Calculated properties

Q: What does r2SCAN with HSE06 band edges give for a $\mathrm{H_{i}}$ center in Y$_{3}$CuO$_{6}$ [P$\bar{1}$]?
A: The E(1+/0) - E$_{VBM}$ is 1.45 eV and the E$_{CBM}$ - E(1+/0) is 0.81 eV.

Task: estimate the r2SCAN result for Pd6Si [Cmcm].
Answer: Si-site V$_{zz}$ 1.26 ×10²¹ V/m² and asymmetry parameter η of the Si EFG tensor 0.98

When BaCN2 (orthorhombic, Pn21a or Pnma) is measured, the density is 3.11 g/cm³ (single crystal, X-ray density, X-ray diffraction).
Task: estimate the r2SCAN+rVV10 result for BaCN$_{2}$ [R$\bar{3}$m].
Answer: mass density 4.59 g/cc, energy relative to the most stable decomposition products 112 meV/atom and cohesive energy (E$_{coh}$) 5.76 eV/atom

Task: estimate the r2SCAN result for Y$_{2}$InSn$_{2}$ [P4/mbm].
Answer: DOS(E$_{F}$) (with SOC) 0.49 per eV per atom

Q: What does r2SCAN+rVV10 give for Ga$_{4}$Bi$_{3}$As [I$\bar{4}$2m]?
A: The phonon mean free path at 50% cumulative lattice thermal conductivity at 300 K (BTE, r2SCAN) is 321.1 nm and the four-phonon scattering rate of heat-carrying phonons normalized to their total rate at 300 K (Boltzmann equation, r2SCAN functional) is 24.0 %.

Task: estimate the r2SCAN result for LiCa$_{2}$Si$_{2}$ [C2/m].
Answer: formation energy per atom -0.48 eV/atom

Task: estimate the MACE-MPA-0 (machine-learned potential) result for Mg5Zr4 [I4/mmm].
Answer: volume 22.7 Å³/atom

Task: estimate the r2SCAN result for Sc$_{4}$PS$_{3}$ [Cmmm].
Answer: Sc 3d PDOS at E$_{F}$ (states/eV/Sc atom) 0.78, P 3p PDOS at E$_{F}$ (states/eV/P atom) 0.055 and S 3p PDOS at E$_{F}$ (states/eV/S atom) 0.064

Task: estimate the AM05 result for CdAt2 [R-3m].
Answer: theoretical bandgap 1.33 eV

Q: What does r2SCAN give for LiNb$_{10}$O$_{18}$ [P2$_{1}$/c]?
A: The Li-site V$_{zz}$ is -0.07 ×10²¹ V/m², the asymmetry parameter η of the Li EFG tensor is 0.87, the magnitude of C$_{Q}$(Li) is 0.072 MHz and the maximum lithium nuclear quadrupole resonance (NQR) frequency is 0.041 MHz.

Q: What does r2SCAN give for Ti$_{4}$Mo$_{3}$ [Cm]?
A: The volume is 16.2 Å³/atom.

As measured, LaBO3 (Pnma) has a volume of 12.39 Å³/atom (296 K, diffraction).
Q: What does r2SCAN give for LaBO$_{3}$ [Cc]?
A: The volume is 13.8 Å³/atom.

Task: estimate the r2SCAN result for Lu$_{17}$Al$_{6}$TaO$_{36}$ [P1] (remark: the magnetic order is undecided).
Answer: total magnetic moment per atom 0.03 μB per atom

Q: What does r2SCAN give for BaPtSb [P-6m2]?
A: The energy below which phonons contribute half of the electrical resistivity at 77 K is 6.3 meV.

Task: estimate the G0W0+BSE result for Al3SbO7 [R3m] (on the lattice of Al3PO7).
Answer: ground-state direct-exciton binding energy 0.978 eV, energy of the lowest optically active exciton 3.915 eV and RI at 589 nm (incl. excitons) 1.824

Task: estimate the r2SCAN result for ScTiSi2 [Amm2].
Answer: modulus of rigidity 83.5 GPa, elastic modulus 205 GPa, Poisson's ratio ν 0.23, mass density 3.78 g/cc, bulk modulus (K) 125 GPa and A^U 0.73

Task: estimate the HSE06 + SOC result for electron transport in Y$_{2}$CdGe$_{2}$ [P4/mbm].
Answer: highest power factor normalised by the relaxation time at 300 K 0.0094 ×10¹⁰ W/(m K² s)

Q: What does PET-OMat-S (machine-learned potential) give for TaNb$_{3}$RuN$_{5}$ [P3m1]?
A: The lowest zone-center optical phonon frequency (negative if imaginary) is -179.0 cm-1.

Task: estimate the r2SCAN result for the (21-31) surface of Ba3CaMg5Bi6 [P31m].
Answer: γ$_{surf}$ 0.44 J/m^2

Q: What does r2SCAN give for K$_{3}$Nb$_{3}$O$_{6}$(BO$_{3}$)$_{2}$ [P31m]?
A: The formation energy per atom is -2.75 eV/atom.

Task: estimate the r2SCAN result for MgZrAgIn [Pmmm].
Answer: Zr 4d PDOS at E$_{F}$ (states/eV/Zr atom) 1.42, Ag 4d PDOS at E$_{F}$ (states/eV/Ag atom) 0.094, In 5s PDOS at E$_{F}$ (states/eV/In atom) 0.011 and In 5p PDOS at E$_{F}$ (states/eV/In atom) 0.31

Q: What does r2SCAN+rVV10 give for Ca$_{4}$La$_{2}$Bi$_{3}$O$_{2}$ [I4/mmm]?
A: The Bi 6p orbital occupancy per atom is 4.4, the Bi 6p-band center vs. E$_{F}$ (occupied states) is -2.72 eV, the O 2p orbital occupancy per atom is 5.2 and the O 2p-band center vs. E$_{F}$ (occupied states) is -5.09 eV.

Task: estimate the r2SCAN result for Ca$_{2}$Mg$_{3}$Au$_{2}$Al [Cm].
Answer: 450 nm reflectance 62 %, 550 nm reflectance 60 %, 633 nm reflectance 62 % and 650 nm reflectance 63 %

Task: estimate the r2SCAN+rVV10 result for C$_{15}$H$_{10}$CdO$_{6}$ [P2/c].
Answer: volume 9.6 Å³/atom

Task: estimate the r2SCAN result for Sc6RhAu5 [Cmmm].
Answer: Bader volume averaged over Sc sites 10.9 Å^3, Bader volume averaged over Rh sites 25.1 Å^3 and Bader volume averaged over Au sites 27.4 Å^3

Task: estimate the r2SCAN+U+rVV10 result for MgCr(CO$_{3}$)$_{2}$ [C2].
Answer: volume 9.6 Å³/atom

Task: estimate the r2SCAN result for V at infinite dilution in Ti$_{7}$SiN$_{8}$ [Fm$\bar{3}$m] (remark: it replaces Si; with a chemical potential of 0.0 eV for the replaced atom).
Answer: dissolution energy from the elemental solute -3.52 eV

Task: estimate the r2SCAN + SOC result for Mn$_{2}$Ni$_{2}$IrPtAl$_{2}$ [P$\bar{4}$m2].
Answer: magnetocrystalline anisotropy constant -0.43 MJ/m³, magnetocrystalline anisotropy energy -0.072 meV per magnetic atom and spin magnetisation 1.07 T

Q: What does r2SCAN give for the (0001) face of Sc$_{2}$Fe$_{3}$Si [P6$_{3}$/mmc] (terminated by a half-occupied layer of Si over Sc)?
A: The workfunction is 3.40 eV.

Q: What does r2SCAN give for Ni$_{2}$ZnGa$_{2}$ [P4/mbm]?
A: The C$_{abs}$/V of a small sphere in water (400–700 nm) is 16 μm²/μm³ and the C$_{abs}$/V of a small sphere in water (700–1350 nm) is 5.1 μm²/μm³.

Task: estimate the r2SCAN result for KBCl$_{4}$ [P2$_{1}$/m].
Answer: E$_{g}$ (r2SCAN, no SOC) 6.60 eV

Task: estimate the r2SCAN+rVV10 with HSE06 band edges result for MoTe$_{2}$(0001) (P6$_{3}$/mmc)/RuP$_{2}$(001) (Pnnm).
Answer: band offset VBM(MoTe$_{2}$) − VBM(RuP$_{2}$) -0.0789 eV and band offset CBM(MoTe$_{2}$) − CBM(RuP$_{2}$) 0.0837 eV